{"formula": "CdMg4SSe4", "sg": "Imm2", "xc": "DFT-PBEsol", "lowest optical phonon frequency at Γ (imaginary shown as negative) [cm-1]": 42.90, "mean electronic dielectric constant ε∞": 5.006, "orientation-averaged linear thermal expansion coefficient αL(300 K) [×10⁻⁶ K⁻¹]": 3.699, "Grüneisen constant γ at 300 K": 0.379, "Cp(300 K) [J/(mol K)]": 230.3, "absolute entropy at 298.15 K [J/(mol K)]": 340.9}
{"formula": "inverse perovskite SnCa3O", "xc": "PET-OMAD-S (machine-learned potential)", "lowest optical phonon frequency at Γ (imaginary shown as negative) [cm-1]": 122.1, "orientation-averaged linear thermal expansion coefficient αL(300 K) [×10⁻⁶ K⁻¹]": 16.16, "Grüneisen constant γ at 300 K": 1.610, "Cp(300 K) [J/(mol K)]": 117.90, "absolute entropy at 298.15 K [J/(mol K)]": 155.65}
{"formula": "ZrHf3N", "sg": "Pm-3m", "xc": "PET-OMAD-S (machine-learned potential)", "lowest optical phonon frequency at Γ (imaginary shown as negative) [cm-1]": 123.7, "orientation-averaged linear thermal expansion coefficient αL(300 K) [×10⁻⁶ K⁻¹]": 5.581, "Grüneisen constant γ at 300 K": 1.094, "Cp(300 K) [J/(mol K)]": 113.00, "absolute entropy at 298.15 K [J/(mol K)]": 169.95}
{"formula": "Rh", "sg": "R-3m", "xc": "PET-OMAD-S (machine-learned potential)", "lowest optical phonon frequency at Γ (imaginary shown as negative) [cm-1]": 131.5, "orientation-averaged linear thermal expansion coefficient αL(300 K) [×10⁻⁶ K⁻¹]": 7.651, "linear thermal expansivity normal to the c-axis at 300 K [×10⁻⁶ K⁻¹]": 5.897, "linear thermal expansion coefficient parallel to the c axis at 300 K [×10⁻⁶ K⁻¹]": 11.16, "Grüneisen constant γ at 300 K": 2.284, "Cp(300 K) [J/(mol K)]": 23.81, "experimental value": "Rh (Fm-3m): Grüneisen parameter = 2.26 (at normal volume (V/V0 = 1)); Rh (fcc (A1), Fm-3m): linear thermal expansion coefficient = 8.5 10⁻⁶/K (273 to 373 K); Rh (fcc, Fm-3m): linear thermal expansion coefficient = 8.3 10⁻⁶/K (293 to 373 K), heat capacity = 25.5 J/(mol K) (293 K)"}
{"formula": "RuTaAs", "sg": "F-43m", "xc": "DFT-r2SCAN", "lowest optical phonon frequency at Γ (imaginary shown as negative) [cm-1]": 178.7, "orientation-averaged linear thermal expansion coefficient αL(300 K) [×10⁻⁶ K⁻¹]": 5.649, "Grüneisen constant γ at 300 K": 1.590, "Cp(300 K) [J/(mol K)]": 70.35, "absolute entropy at 298.15 K [J/(mol K)]": 91.11}
{"formula": "Ca6Mg2C", "sg": "Fm-3m", "xc": "PET-OMAD-S (machine-learned potential)", "lowest optical phonon frequency at Γ (imaginary shown as negative) [cm-1]": 55.53, "orientation-averaged linear thermal expansion coefficient αL(300 K) [×10⁻⁶ K⁻¹]": 26.28, "Grüneisen constant γ at 300 K": 1.482, "Cp(300 K) [J/(mol K)]": 217.44, "absolute entropy at 298.15 K [J/(mol K)]": 306.45}
{"formula": "WB2", "sg": "Pmmn", "xc": "DFT-PBEsol", "lowest optical phonon frequency at Γ (imaginary shown as negative) [cm-1]": 172.1, "orientation-averaged linear thermal expansion coefficient αL(300 K) [×10⁻⁶ K⁻¹]": 3.909, "Grüneisen constant γ at 300 K": 1.342, "Cp(300 K) [J/(mol K)]": 48.12, "absolute entropy at 298.15 K [J/(mol K)]": 40.77, "experimental value": "WB2 (P63/mmc): linear thermal expansion coefficient = 3.6 10⁻⁶/K (in the basal plane, 300 K, high-temperature X-ray powder diffraction)"}
{"formula": "InTi3", "sg": "Pm-3n", "xc": "DFT-r2SCAN", "lowest optical phonon frequency at Γ (imaginary shown as negative) [cm-1]": 102.4, "orientation-averaged linear thermal expansion coefficient αL(300 K) [×10⁻⁶ K⁻¹]": 9.793, "Grüneisen constant γ at 300 K": 1.509, "Cp(300 K) [J/(mol K)]": 98.32, "absolute entropy at 298.15 K [J/(mol K)]": 127.60}
{"formula": "Al2AgTi", "sg": "P-6m2", "xc": "DFT-r2SCAN", "lowest optical phonon frequency at Γ (imaginary shown as negative) [cm-1]": 93.65, "orientation-averaged linear thermal expansion coefficient αL(300 K) [×10⁻⁶ K⁻¹]": 12.36, "linear thermal expansivity normal to the c-axis at 300 K [×10⁻⁶ K⁻¹]": 14.07, "linear thermal expansion coefficient parallel to the c axis at 300 K [×10⁻⁶ K⁻¹]": 8.935, "Grüneisen constant γ at 300 K": 1.799, "Cp(300 K) [J/(mol K)]": 94.68}
{"formula": "delta′-NbN", "sg": "P6_3/mmc", "case": "pressurized to 2.5 GPa", "xc": "DFT-PBEsol", "lowest optical phonon frequency at Γ (imaginary shown as negative) [cm-1]": 179.6, "orientation-averaged linear thermal expansion coefficient αL(300 K) [×10⁻⁶ K⁻¹]": 4.522, "linear thermal expansivity normal to the c-axis at 300 K [×10⁻⁶ K⁻¹]": 5.942, "linear thermal expansion coefficient parallel to the c axis at 300 K [×10⁻⁶ K⁻¹]": 1.681, "Grüneisen constant γ at 300 K": 1.631, "Cp(300 K) [J/(mol K)]": 36.90, "experimental value": "NbN (fcc, Fm-3m) at ambient pressure: linear thermal expansion coefficient = 10.1 10⁻⁶/K; NbN (phase not stated) at ambient pressure: linear thermal expansion coefficient = 10.1 10⁻⁶/K (293 to 543 K), heat capacity = 38.99 J/(mol K) (298.15 K)"}
{"formula": "CuSrSF", "sg": "P4/nmm", "xc": "PET-OMAD-S (machine-learned potential)", "lowest optical phonon frequency at Γ (imaginary shown as negative) [cm-1]": 74.70, "orientation-averaged linear thermal expansion coefficient αL(300 K) [×10⁻⁶ K⁻¹]": 23.63, "Grüneisen constant γ at 300 K": 2.141, "Cp(300 K) [J/(mol K)]": 97.00, "absolute entropy at 298.15 K [J/(mol K)]": 131.56}
{"formula": "TaB4", "sg": "P6_3/mmc", "xc": "DFT-r2SCAN", "lowest optical phonon frequency at Γ (imaginary shown as negative) [cm-1]": 97.42, "orientation-averaged linear thermal expansion coefficient αL(300 K) [×10⁻⁶ K⁻¹]": 5.099, "Grüneisen constant γ at 300 K": 1.351, "Cp(300 K) [J/(mol K)]": 78.00, "absolute entropy at 298.15 K [J/(mol K)]": 61.80}
{"formula": "Al2Pd", "sg": "Fm-3m", "xc": "DFT-r2SCAN", "lowest optical phonon frequency at Γ (imaginary shown as negative) [cm-1]": 242.8, "orientation-averaged linear thermal expansion coefficient αL(300 K) [×10⁻⁶ K⁻¹]": 9.477, "Grüneisen constant γ at 300 K": 1.549, "Cp(300 K) [J/(mol K)]": 69.96, "absolute entropy at 298.15 K [J/(mol K)]": 85.56}
{"formula": "MgAl2Se4", "sg": "P-42m", "xc": "DFT-PBEsol", "lowest optical phonon frequency at Γ (imaginary shown as negative) [cm-1]": 83.26, "mean electronic dielectric constant ε∞": 5.710, "orientation-averaged linear thermal expansion coefficient αL(300 K) [×10⁻⁶ K⁻¹]": 6.472, "Grüneisen constant γ at 300 K": 0.517, "Cp(300 K) [J/(mol K)]": 158.97, "absolute entropy at 298.15 K [J/(mol K)]": 226.66}
{"formula": "AlGa3P3As", "sg": "Pm", "xc": "DFT-r2SCAN", "lowest optical phonon frequency at Γ (imaginary shown as negative) [cm-1]": 77.58, "orientation-averaged linear thermal expansion coefficient αL(300 K) [×10⁻⁶ K⁻¹]": 5.016, "Grüneisen constant γ at 300 K": 0.736, "Cp(300 K) [J/(mol K)]": 174.88, "absolute entropy at 298.15 K [J/(mol K)]": 204.72}
{"formula": "Cd2HgS3", "sg": "I-4m2", "xc": "DFT-PBEsol", "lowest optical phonon frequency at Γ (imaginary shown as negative) [cm-1]": 32.52, "orientation-averaged linear thermal expansion coefficient αL(300 K) [×10⁻⁶ K⁻¹]": 3.630, "Grüneisen constant γ at 300 K": 0.432, "Cp(300 K) [J/(mol K)]": 139.68, "absolute entropy at 298.15 K [J/(mol K)]": 232.26}
{"formula": "RhPt3", "sg": "Pmmm", "xc": "PET-OMAD-S (machine-learned potential)", "lowest optical phonon frequency at Γ (imaginary shown as negative) [cm-1]": 87.89, "orientation-averaged linear thermal expansion coefficient αL(300 K) [×10⁻⁶ K⁻¹]": 8.047, "Grüneisen constant γ at 300 K": 2.405, "Cp(300 K) [J/(mol K)]": 97.64, "absolute entropy at 298.15 K [J/(mol K)]": 148.88}
{"formula": "VB3", "sg": "R-3m", "xc": "DFT-r2SCAN", "lowest optical phonon frequency at Γ (imaginary shown as negative) [cm-1]": 292.8, "orientation-averaged linear thermal expansion coefficient αL(300 K) [×10⁻⁶ K⁻¹]": 5.511, "Grüneisen constant γ at 300 K": 1.122, "Cp(300 K) [J/(mol K)]": 61.28, "absolute entropy at 298.15 K [J/(mol K)]": 41.56}
{"formula": "TaTe4", "sg": "P4/mcc", "xc": "PET-OMAD-S (machine-learned potential)", "lowest optical phonon frequency at Γ (imaginary shown as negative) [cm-1]": 65.79, "orientation-averaged linear thermal expansion coefficient αL(300 K) [×10⁻⁶ K⁻¹]": 18.26, "linear thermal expansivity normal to the c-axis at 300 K [×10⁻⁶ K⁻¹]": 26.70, "linear thermal expansion coefficient parallel to the c axis at 300 K [×10⁻⁶ K⁻¹]": 1.385, "Grüneisen constant γ at 300 K": 1.337, "Cp(300 K) [J/(mol K)]": 124.10}
{"formula": "GaIn2Sb3", "sg": "I-4m2", "xc": "PET-OMAD-S (machine-learned potential)", "lowest optical phonon frequency at Γ (imaginary shown as negative) [cm-1]": 44.30, "orientation-averaged linear thermal expansion coefficient αL(300 K) [×10⁻⁶ K⁻¹]": 6.187, "Grüneisen constant γ at 300 K": 0.656, "Cp(300 K) [J/(mol K)]": 145.08, "absolute entropy at 298.15 K [J/(mol K)]": 257.10}
{"formula": "ordered InAs0.5Sb0.5", "sg": "R-3m", "xc": "PET-OMAD-S (machine-learned potential)", "lowest optical phonon frequency at Γ (imaginary shown as negative) [cm-1]": 69.45, "orientation-averaged linear thermal expansion coefficient αL(300 K) [×10⁻⁶ K⁻¹]": 22.87, "Grüneisen constant γ at 300 K": 2.415, "Cp(300 K) [J/(mol K)]": 51.42, "absolute entropy at 298.15 K [J/(mol K)]": 96.64}
{"formula": "low-cristobalite GaPO4", "xc": "PET-OMAD-S (machine-learned potential)", "lowest optical phonon frequency at Γ (imaginary shown as negative) [cm-1]": 55.04, "orientation-averaged linear thermal expansion coefficient αL(300 K) [×10⁻⁶ K⁻¹]": 25.78, "Grüneisen constant γ at 300 K": 0.651, "Cp(300 K) [J/(mol K)]": 99.84, "absolute entropy at 298.15 K [J/(mol K)]": 110.70, "experimental value": "GaPO4 (P3121): standard entropy = 105 J/(mol K) (298 K); GaPO4 (alpha-quartz type, P3121): heat capacity = 92.4 J/(mol K) (single crystal, 298 K); GaPO4 (high-cristobalite, F-43m): linear thermal expansion coefficient = 7.17 10⁻⁶/K (powder, above the low-high cristobalite transition, high-temperature XRD)"}
{"formula": "HfSi", "sg": "Cmcm", "xc": "PET-OMAD-S (machine-learned potential)", "lowest optical phonon frequency at Γ (imaginary shown as negative) [cm-1]": 111.7, "orientation-averaged linear thermal expansion coefficient αL(300 K) [×10⁻⁶ K⁻¹]": 8.772, "Grüneisen constant γ at 300 K": 1.690, "Cp(300 K) [J/(mol K)]": 45.12, "absolute entropy at 298.15 K [J/(mol K)]": 57.26}
{"formula": "CuScSe2", "sg": "C2/m", "xc": "DFT-PBEsol", "lowest optical phonon frequency at Γ (imaginary shown as negative) [cm-1]": 74.79, "orientation-averaged linear thermal expansion coefficient αL(300 K) [×10⁻⁶ K⁻¹]": 13.72, "Grüneisen constant γ at 300 K": 1.315, "Cp(300 K) [J/(mol K)]": 96.16, "absolute entropy at 298.15 K [J/(mol K)]": 139.76}